Simulation summary

| Crystal | Symmetry | Case | Functional | Remark | Result | measured |
|---|---|---|---|---|---|---|
| D022 VNi3 | - | - | r2SCAN | - | superconducting T_c for a Coulomb pseudopotential of 0.10 0.00 K; superconducting T_c for a Coulomb pseudopotential of 0.16 0.00 K | - |
| tetragonal CsLiSe | P4/nmm | - | LDA | - | lowest Γ-point phonon frequency excluding acoustic modes (imaginary reported as negative) 58.31 cm^-1 | - |
| rock-salt AgBr | Fm-3m | - | r2SCAN | - | V/N 24.2 Å³/atom | volume = 24.07 Å³/atom (diffraction) |
| rhombohedral La6O8Se | R-3 | - | r2SCAN | - | energy above the hull (EAH) 78 meV atom⁻¹; crystal binding energy relative to isolated atoms 6.76 eV/atom; density ρ 6.30 g/cm³ | - |
| monoclinic AgIn(SO4)2 | C2/m | native Ag interstitial, in the growth that favours it most | r2SCAN with HSE06 band edges | - | formation energy with the Fermi level at midgap 1.43 eV | - |
| tetragonal ordered Hf0.5Zr0.5AuGe2 | P4mm | - | r2SCAN | - | Hf-site field-gradient asymmetry parameter 0.00; principal EFG component V_zz at the Zr site 0.44 ×10²¹ V/m²; Zr-site field-gradient asymmetry parameter 0.00 | - |
| orthorhombic ZrNbO4F | P2221 | - | r2SCAN | - | mean on-site interatomic force constant (IFC) for Zr 351 N/m; mean on-site interatomic force constant (IFC) for Nb 563 N/m; mean on-site interatomic force constant (IFC) for O 231 N/m; mean on-site interatomic force constant (IFC) for F 119 N/m | - |
| orthorhombic CuMnNbS4 | Imma | - | r2SCAN | - | rigidity modulus 31.9 GPa; modulus of elasticity in tension 84.7 GPa; ν 0.33; density ρ 4.37 g/cm³; bulk modulus (K) 79.9 GPa; A_U 0.61 | - |
| RbLiNp2Se4 | Cmcm | - | r2SCAN+rVV10 | - | energy above the hull (EAH) 0.0 meV atom⁻¹; crystal binding energy relative to isolated atoms 4.64 eV/atom; density ρ 6.46 g/cm³; formation energy E_f calculated with spin–orbit coupling (SOC) -1.659 eV/atom | - |
| monoclinic Eu2Mo3O12 | - | neutral Mo monovacancy, Mo-rich | r2SCAN+U | - | energy of formation 6.98 eV | - |
| triclinic ZrWSn2Se4S4 | P-1 | - | r2SCAN | - | density of states within about 0.4 eV of the Fermi energy 0.395 states/eV per atom; Γ-point frequency of the computational cell's topmost phonon branch 334.2 cm^-1 | - |
| La3Cu4Zn7 | C2/m | - | r2SCAN | - | plasma frequency ω_p 3.41 eV; Fermi velocity v_F (rms) 4.06 ×10⁵ m/s; ρλ 18.9 ×10⁻¹⁶ Ω m²; ω_p,min 2.83 eV; max. plasma freq. 4.21 eV; ρλ product along the best axis 13.2 ×10⁻¹⁶ Ω m² | - |
| tetragonal ZnMn2O4 | I41/amd | at 600 K | r2SCAN+U | - | phonon frequency below which 50% of the heat is carried 75 cm^-1; phonon frequency below which 90% of the heat is carried 263 cm^-1 | - |
| tetragonal Y3Rh5Si2 | P4/mbm | - | r2SCAN | metallic, and in good metals electrons carry most of the heat | bulk-to-shear modulus ratio 2.08; longitudinal sound velocity v_L 5.41 km/s; sound velocity v_T (shear mode) 2.93 km/s; mean acoustic wave velocity 3.26 km/s; Debye temperature (Θ_D) 375 K; κ_L,min 0.93 W m⁻¹ K⁻¹ | - |
| rhombohedral Ca3Ag4 | R-3 | - | r2SCAN | - | hyperbolic spectral bandwidth Δ(ħω) 0.00 eV; average interband ε₂ between 800 and 2500 nm 40 | - |
| Mg2Cd2S3Te | P3m1 | (11-20) surface, 4.2 Å film | r2SCAN+D3(BJ) | - | surface energy γ 0.46 J/m^2 | - |
| CdSnAs2(100) [I-42d] on InAs(100) [F-43m], fit 3 | - | - | r2SCAN+rVV10 | - | minimum distance across the interface 2.58 Å | - |
| orthorhombic CaSn2O3 | Pnma | isolated sheet, 1 layer | HSE06+D3 | - | energy of cleavage 0.28 J/m^2 | - |
| rhombohedral TiNBr | R-3m | - | rVV10 | - | lowest Γ-point phonon frequency excluding acoustic modes (imaginary reported as negative) 78.55 cm^-1 | - |
| monoclinic CrMoO4 | C2/c | - | r2SCAN+U | - | effective electron mass at 4° to the [10−1] direction 1.2 mₑ; electron effective mass at 23° from c* 2.4 mₑ; electron effective mass along the b axis 3.3 mₑ | - |
| 6H-BaRuO3 | P63/mmc | - | r2SCAN | - | first moment of the normalized barium partial phonon density of states 100 cm^-1; first moment of the normalized ruthenium partial phonon density of states 237 cm^-1; first moment of the normalized oxygen partial phonon density of states 366 cm^-1 | - |
| ZnS(110) [F-43m] on KAs(001) [P212121] | - | - | r2SCAN+rVV10 | - | work of separation 0.30 J/m^2; minimum interfacial distance 2.58 Å; interface dipole 1.87 eV | - |
| Cs2Sn(IO3)6 | R-3 | - | r2SCAN | - | rms displacement of O along c at 298 K 0.140 Å; root mean square atomic displacement (O, ⊥ c, 298 K) 0.139 Å | - |
| rock-salt MgO | - | F-H pair (F(O)–H(i)) | r2SCAN | - | metastable (2+/+) defect level above the top of the valence band 3.85 eV; metastable (+/0) defect level above the top of the valence band 1.89 eV | - |